At the r²SCAN level, Mg6IrPt2 in P-3m1 shows a volume of 16.8 Å³/atom. According to r2SCAN+rVV10, Pb₃S in C2/m has a volume of 28.5 Å³/atom. According to r²SCAN, MgTi2Mo in P4/mmm has a volume of 17.7 Å³/atom. At the r²SCAN level, SnAg₂YTe₄ in R3̄m shows a volume of 28.6 Å³/atom. According to r2SCAN+rVV10, C6H9BrINO in P21/c has a volume of 11.9 Å³/atom. When C6H9BrINO (P21/c) is measured, the volume is 12.40 Å³/atom (200 K, diffraction). At the r2SCAN+U level, TcMnO₃ in Pnma shows a volume of 10.8 Å³/atom. At the r2SCAN+rVV10 level, TlNbOI4 in C2 shows a volume of 32.3 Å³/atom. According to r2SCAN+rVV10, Hg₂TeSe in Cmmm has a volume of 33.5 Å³/atom.